{"formula": "film of BaO(100) on MgO(100)", "xc": "r2SCAN+rVV10", "work of separation [J/m²]": 0.470, "minimum atom–atom distance between film and substrate [Å]": 2.14, "potential step due to the interface dipole [eV]": -1.02}
{"formula": "BiPaSi2O8", "sg": "I-4m2, No. 119", "xc": "r²SCAN", "in-plane (ab) hole effective mass [m_0]": 0.53, "hole effective mass along [001] [m_0]": 5.1}
{"formula": "Mg2Cd2Te3Se", "sg": "C2, No. 5", "case": "Va(Se), growth conditions giving the lowest defect formation energy", "xc": "r2SCAN+rVV10 with HSE06 band edges", "formation energy (EF = Eg/2) [eV]": 1.64}
{"formula": "NiGeAs4", "sg": "P2_1/c, No. 14", "xc": "r²SCAN", "Ni 3d projected DOS at the Fermi level (states/eV per Ni atom)": 0.33, "Ge 4s projected DOS at the Fermi level (states/eV per Ge atom)": 0.075, "Ge 4p projected DOS at the Fermi level (states/eV per Ge atom)": 0.066, "As 4s projected DOS at the Fermi level (states/eV per As atom)": 0.028, "As 4p projected DOS at the Fermi level (states/eV per As atom)": 0.22}
{"formula": "In18Se12Te70 glass", "xc": "r2SCAN+rVV10", "remark": "a learned potential made the glass", "mass density ρm [g/cc]": 5.727, "Young's modulus [GPa]": 21.093, "average coordination number": 2.893, "avg. bond length [Å]": 2.825, "ΔEf [eV/atom]": -0.122}
{"formula": "SnSSe", "sg": "P63mc", "expt.": "SnSSe (alloy, P-3m1): band gap 1.59 eV (nanostructure, diffuse reflectance)", "xc": "HSEsol", "calculated max. energy gap near EF [eV]": 1.372, "calculated energy gap between occupied and unoccupied states [eV]": 1.372}
{"formula": "RbRhUSe3", "sg": "Cmcm, No. 63", "xc": "r2SCAN+rVV10", "average Rb Bader charge [e]": 0.80, "average Rh Bader charge [e]": -0.14, "average U Bader charge [e]": 1.84, "average Se Bader charge [e]": -0.83}
{"formula": "LiMnRuO6", "sg": "C2, No. 5", "xc": "r²SCAN", "Li-site Vzz [×10²¹ V/m²]": -0.045, "quadrupole asymmetry parameter for lithium": 0.92, "unsigned quadrupole coupling constant (QCC) of Li [MHz]": 0.044, "max. NQR freq. (Li) [MHz]": 0.025, "Mn-site Vzz [×10²¹ V/m²]": 0.66, "quadrupole asymmetry parameter for manganese": 0.50}